Formula & Space group & Case & Functional & Remark & Largest spin moment on one atom [μB] & experiment \\
\hline
monoclinic Li3MnB2O6 & P21/c, #14 & - & PBE+U & - & 3.880 & - \\
triclinic Re2O4Cl5 & P1, #1 & +1.5% biaxial strain in the (001) plane & GGA-PBEsol & - & 0.719 & - \\
cubic AuInCr4Se8 & F-43m, #216 & - & GGA-PBEsol & - & 2.759 & - \\
monoclinic Au10NiPb3O12 & C2, #5 & - & r²SCAN & - & 1.640 & - \\
KNaFe2F7 & Imm2 & - & PBE+U & - & 4.420 & - \\
rutile VO2(100) surface & - & 6.8 Å film & GGA-PBEsol & doubtful: differences from other cells or methods may come from unequal k-meshes, smearings or other settings & 1.071 & - \\
cobalt blue (CoAl2O4) & - & - & GGA-PBEsol & - & 2.351 & ordered moment = 1.9 μB (spinel, for Co, 3 K, neutron powder diffraction) \\
TiGaAl2Sb2As2 & P-4m2 & 2 + 2 superlattice & r²SCAN & - & 0.810 & - \\
ReAg2Cl6 & R-3 & - & LDA & - & 2.025 & - \\
orthorhombic ZrTa2Mn3Si6 & Immm, #71 & - & GGA-PBE & - & 1.460 & - \\
trigonal ordered Li2FeSi0.5Ge0.5 & P-3m1, #164 & - & GGA-PBE & - & 2.270 & - \\
corundum V2O3 & R-3c, #167 & - & GGA-PBE & - & 1.200 & ordered moment = 1.2 μB (for V) \\
rhombohedral K6IrCrF12 & R-3m, #166 & at 4 GPa & LDA & - & 2.679 & - \\
orthorhombic VCl2I2 & Cmmm, #65 & on the lattice of TaCl2I2 & LDA & - & 1.068 & - \\
pyrolusite (MnO2) & - & +1.2% biaxial strain in the (001) plane & HSE06 & - & 2.522 & unstrained MnO2 (rutile, P42/mnm): ordered moment = 2.34 μB (for Mn, neutron scattering) \\
Cs2Ni3CrF12 & R-3m & - & PBE+U & - & 2.850 & - \\
rhombohedral Fe3GaO6 & R3, #146 & -0.5% biaxial strain in the (0001) plane & LDA & - & 3.615 & - \\
Ba2RuSnO6 & Fm-3m & - & GGA-PBE & - & 1.518 & - \\
NaVOH3 & P-1 & - & GGA-PBE & not the ground state; doubtful & 0.726 & - \\
fluorite-type CoSi2 & - & neutral antisite Co on the Si sublattice (CoSi), 24-atom cell & GGA-PBEsol & doubtful & 0.699 & - \\
Li3Co2VO6 & C2/m & - & GGA-PBEsol & - & 1.499 & - \\
orthorhombic GdYGe2(010) surface & Amm2, #38 & 4.3 Å film & LDA & - & 7.708 & - \\
monoclinic Cd4MnS5 & Cm, #8 & - & GGA-PBEsol & - & 4.186 & - \\
hexagonal Y2NiMnO6 & P-6m2, #187 & - & GGA-PBE & - & 3.488 & Y2NiMnO6 (P21/c): ordered moment = 3.12 μB (for Mn, 10 K, neutron powder diffraction) \\
Cr2F5 & C2/c & - & r²SCAN & - & 3.701 & ordered moment = 2.66 μB (for Cr, 2 K, neutron powder diffraction) \\